Computed values

With r2SCAN+SOC, we obtain for Be substituting for Pt in fluorite-type PtSn2 [Fm-3m] (1 in 8) (remark: doubtful: it includes the strain energy of another functional's geometry) a substitution energy of 2.41 eV. With LAK, we obtain for 3R-MoSe2 [R3m] (-2% uniaxial strain along [0001]) a theoretical smallest direct gap of 1.705 eV. Measurements on unstrained MoSe2 (P63/mmc) find a smallest direct gap of 1.54 eV (spectroscopic ellipsometry).